Calculations on Ba2MgMo4(P2O7)4 (space group No. 1) with r2SCAN+U yield an electron DOS mass m_de of 3.2 m_e, a conduction band effective density of states N_c at 300 K of 1.4e+20 per cm³, an energy difference from the first conduction band to the next with the same spin of 0.07 eV, an energy separation to the opposite-spin conduction band minimum of 0.16 eV, a valence band DOS mass of 13 m_e and a VB effective density of states at 300 K of 1.2e+21 per cm³. Calculations on NpNBr (space group No. 166) with r2SCAN+rVV10 shifted to the HSE06 gap yield a refractive index perpendicular to the c axis at 589 nm of 3.11 and a real part of the refractive index for E ∥ c at 589 nm of 2.75. Calculations on the (100) face of Al2S3 (aluminium sulphide) (space group No. 12) (14.9 Å film) with hybrid DFT (HSE06) yield a surface energy per unit area of 0.18 J m⁻². Calculations on Ba3Cu2Zn2P4 (space group No. 164) with DFT (r2SCAN) yield a bulk-to-shear modulus ratio of 1.55, a speed of longitudinal sound waves of 4.75 km/s, a transverse speed of sound of 2.80 km/s, a mean sound speed of 3.10 km/s, a Debye temperature θ_D of 326 K and a κ_L,min of 0.72 W/(m·K). With DFT (r2SCAN), we obtain for Mg5Ga2Al (space group No. 194) a ΔE_f of -0.04 eV atom⁻¹. With DFT (PBEsol), we obtain for BaMg2Sb2 (space group No. 139) a ΔE_f of -0.75 eV atom⁻¹. Calculations on Ba4Bi3NiO12 (space group No. 229) with r2SCAN+U yield a mean atoms-in-molecules (AIM) charge on Ba of 1.60 e, a mean atoms-in-molecules (AIM) charge on Bi of 2.46 e, a mean atoms-in-molecules (AIM) charge on Ni of 1.38 e and a mean atoms-in-molecules (AIM) charge on O of -1.27 e. With r2SCAN shifted to the HSE06 gap, we obtain for Cd4Be3Si3O12Se (space group P-43n) a static refractive index n(0) of 1.78, an ε_inf of 3.16, a refractive index at 589 nm of 1.81, an Abbe number (ν_d) of 34, a direct optical absorption onset E_onset at 1 μm⁻¹ of 4.47 eV and a calculated energy difference ΔE (absorption onset minus band gap) of 0.06 eV. With DFT (r2SCAN), we obtain for LaRu4P4 (space group No. 123) a reflectance at 450 nm of 45 %, a reflectance at 550 nm of 48 %, a reflectance at 633 nm of 46 % and a reflectance at 650 nm of 46 %. With DFT (r2SCAN), we obtain for Al2CO (aluminum monoxycarbide) (space group No. 166) a frequency of the lowest Γ-point optical mode (negative values denote imaginary frequencies) of 156.3 1/cm, a lattice thermal conductivity at 300 K, averaged over x, y and z of 15.37 W/(m·K), a lattice thermal conductivity κ_⊥ (normal to c) at 300 K of 16.01 W/(m·K) and a lattice thermal conductivity (κ_xx + κ_yy + κ_zz)/3 at 300 K with one isotope per element of 15.38 W/(m·K). With r2SCAN+rVV10, we obtain for AuP2 (space group C2/c) a density of 7.81 g/cm^3, an atomisation energy per atom of 3.71 eV atom⁻¹ and an electronic DOS g(E_F) of 0.388 per eV per atom. Calculations on a Br atom occupying a Se lattice site (site 2 of 5) in ordered Ga0.875Al0.125Te0.375Se0.625 (space group No. 156) (1 in 15) with rVV10 (remark: doubtful) yield a total magnetic moment per cell of 0.405 μB and a highest spin moment of any atom of 0.032 μB. With DFT (r2SCAN), we obtain for Sc5Ga2Al (space group I4/mcm) an interstitial electron count per f.u. of 0.04. With DFT (r2SCAN), we obtain for Cs40Na10CrAg9Bi20 (space group P-1) (remark: the magnetic order is undecided) a maximum on-site magnetic moment of 4.18 μB. Calculations on Zr2FePd (space group No. 225) (double counting: fixed, bands: pbesol, kelvin: 600) with PBEsol+DMFT at 600 K with a fixed double counting yield a magnetic-ion share of the DMFT DOS at the gap edge where that share is smaller (0 if gapless or if a wide band sets the gap) of 0.00 %. With r2SCAN+U+rVV10, we obtain for WCl3 (tungsten(III) chloride) (space group No. 1) a highest phonon frequency ω_max of 362 1/cm, an average phonon wavenumber of 197 1/cm, a Debye temperature from the first moment of the phonon density of states of 378 K, a width of the widest forbidden frequency range between phonon bands of 72 1/cm, an energy of zero-point lattice vibrations of 36.6 meV per atom and a constant-volume specific heat capacity at 298 K of 0.314 J g⁻¹ K⁻¹. Experiment gives HoCoO3 (Pnma) a = 5.416, b = 7.375, c = 5.144 Å (diffraction, on the paper's own axes). Calculations on perovskite holmium cobaltite with rVV10 yield a cell parameter a of 5.535 Å, a cell length b of 7.418 Å and a unit cell dimension c of 5.160 Å. With DFT (r2SCAN), we obtain for Ba2LuSbO6 (space group Fm-3m) (at 300 K) a frequency below which phonons contribute 50% of κ_L of 82 1/cm and a frequency below which phonons contribute 90% of κ_L of 181 1/cm. With r2SCAN+rVV10, we obtain for RbCuZnSe2 (space group Cmme) an electron DOS mass m_de of 0.30 m_e, a conduction band effective density of states N_c at 300 K of 4.2e+18 per cm³, an E_CB2 − E_CB1 of 0.21 eV, a hole effective mass m_h* of 1.5 m_e, a valence band DOS mass of 2.8 m_e and a VB effective density of states at 300 K of 1.2e+20 per cm³. With DFT (PBEsol), we obtain for ordered Mg0.8Zn0.2O (space group No. 71) (at 8 GPa) a frequency of the lowest Γ-point optical mode (negative values denote imaginary frequencies) of 154.8 1/cm, a lattice thermal conductivity at 300 K, averaged over x, y and z of 26.31 W/(m·K) and a lattice thermal conductivity (κ_xx + κ_yy + κ_zz)/3 at 300 K with one isotope per element of 27.73 W/(m·K). With DFT (r2SCAN), we obtain for Zr6Ge2Si (space group No. 189) an interband ε_2 at 0.5 eV of 45, an interband ε_2 at 0.75 eV of 24, an interband ε_2 at 1 eV of 22, an interband ε_2 at 1.25 eV of 30, an interband ε_2 at 1.5 eV of 35 and an interband ε_2 at 2 eV of 22. With r2SCAN + spin-orbit coupling, we obtain for α-tin(II) selenide (remark: The undoped crystal's own electrons and holes change the coefficient by 10 μV/K or more up to 10¹⁸ per cm³ at 900 K, and the second set's often at heavier doping and lower temperature too. Those values hang on the gap, and on giving electrons and holes the same relaxation time. r2SCAN usually makes a gap too narrow. HSE06 gives these bands a gap of 1.01 eV) a S_a (undoped, 600 K) of -573 μV/K, a S_a (undoped, 900 K) of -539 μV/K, an intrinsic S_bb(600 K) of -94 μV/K, an intrinsic S_bb(900 K) of -5 μV/K, a c-axis Seebeck coefficient α_c (undoped, T = 600 K) of -188 μV/K and a c-axis Seebeck coefficient α_c (undoped, T = 900 K) of -188 μV/K. Calculations on PtTi6N4 (space group No. 63) with DFT (r2SCAN) yield a DOS at the Fermi level of 0.45 per eV per atom. With DFT (r2SCAN), we obtain for NbNiPd (space group Cmcm) an ε_1 at 633 nm of 8.3 and an absorptive part ε_2 of the complex permittivity for 633 nm light of 26. Calculations on Sr5P8 (space group No. 12) with r2SCAN and r2SCAN+rVV10 yield an ε_inf of 7.89, an ionic part of the relative permittivity of 9.24, a RI of 2.81, a refractive index anisotropy (Δn) of 0.012, a below-gap reflectance of 0.225 and an electronic contribution to the polarizability of 55.4 Å³ per formula unit. With DFT (r2SCAN), we obtain for the (001) surface of Pd5InAs (space group P4/mmm) (ending in half a plane of As over 2 Pd) a shift of the outer As atoms toward the vacuum, relative to the slab midplane of -0.33 Å. Calculations on the (110) face of CaTiF6 (calcium hexafluorotitanate) (space group No. 225) (11.6 Å film) with SCAN yield a surface ionisation energy of 9.19 eV. With r2SCAN+rVV10, we obtain for Rb3LaPm2S6 (space group C2/m) an electron effective mass along [010] of 0.55 m_e, an electron effective mass at 3° from the a axis of 0.56 m_e and an electron effective mass at 3° from the normal to the ab plane of 0.70 m_e. With r2SCAN+rVV10, we obtain for 2H-MoTe2 (space group P63/mmc) an a-axis thermal pressure coefficient at 300 K of 1.3 MPa/K, a b-axis thermal pressure coefficient at 300 K of 1.3 MPa/K and a compressive thermal stress along c per unit temperature rise in a fixed cell at 300 K of 0.61 MPa/K. With DFT (r2SCAN), we obtain for FrAu3Se2 (space group No. 12) a Voigt–Reuss–Hill shear modulus of 5.19 GPa, an isotropic Young's modulus in the Voigt–Reuss–Hill (VRH) scheme of 13.71 GPa, a Poisson's ratio (Voigt–Reuss–Hill average) of 0.321, a longitudinal wave speed c_L in a polycrystal of 1.536 km/s, a transverse wave speed c_T in a polycrystalline solid of 0.789 km/s and a Debye temperature (elastic) of 82.64 K. Calculations on ordered Hf0.5Ti0.5SeTe (space group No. 156) with rVV10 yield a frequency of the lowest Γ-point optical mode (negative values denote imaginary frequencies) of 22.22 1/cm. Calculations on Ti5BBi3 (space group No. 193) with DFT (r2SCAN) yield a CIELAB lightness L* of 76, an a* coordinate in CIELAB color space of 2, a b* (CIELAB color) of 2 and a metric chroma C*_ab of 2.